Computed values

## CuK$_3$O$_3$ (space group Cmcm)
DFT (r2SCAN) results
computed energy gap: 0.88 eV

## elpasolite FeNaK$_2$F$_6$
DFT (r2SCAN) results
theoretical density: 3.16 g/cm^3
signed distance to the hull of all other phases (positive above): -35 meV/atom
cohesive energy per atom: 4.23 eV atom⁻¹

## TiCs$_2$Ge$_3$O$_9$ (space group P6$_3$/m), gap: G0W0
the Bethe-Salpeter equation (on r2SCAN's bands) results
lowest singlet exciton binding energy from the Bethe–Salpeter equation: 1.472 eV
energy separation from S$_1$ to the first bright excitonic state: 265 meV
splitting between the lowest singlet and the first non-dark singlet: 265 meV
total oscillator strength of the first bright excitonic transition: 0.15 per nm³
polarization-maximized oscillator strength of the lowest bright excitonic transition: 0.4 per nm³
energy of the lowest singlet exciton relative to the lowest triplet: 178.6 meV

## AlCe (space group Pm-3m)
DFT (r2SCAN) results
magnetic moment per atom: 0.00 Bohr magnetons per atom
experimental value: AlCe (Cmcm): saturation moment per atom 0.8 μB (in a saturating field, 2 K, magnetisation at 140 kOe)

## B$_4$As$_3$N (space group P-43m)
DFT (PBE) results
remark: doubtful: it includes the strain energy of another functional's geometry
energy relative to the composition-weighted average of BN and BAs in their F-43m forms: 447.2 meV/atom

## T2-MgAl2C2 (space group P-3m1), +0.8% biaxial strain in the (11-20) plane
PBE+D3(BJ) results
atomic volume: 11.4 Å³/atom
experimental value: unstrained MgAl2C2 (P-3m1): volume 11.49 Å³/atom (298 K, diffraction)

## ZnHgS$_2$ (space group P3m1)
DFT (PBE) results
computed E$_g$^dir: 0.337 eV

## GaBAsSb (space group R3m)
MACE-MPA-0 (machine-learned potential) results
frequency of the lowest Γ-point optical mode (negative values denote imaginary frequencies): 71.61 cm⁻¹